Terbium has a first ionization energy of 5.86 eV. Dysprosium has a first ionization energy of 5.94 eV. For holmium, the first ionization energy is 6.02 eV. Erbium's first ionization energy is 6.11 eV.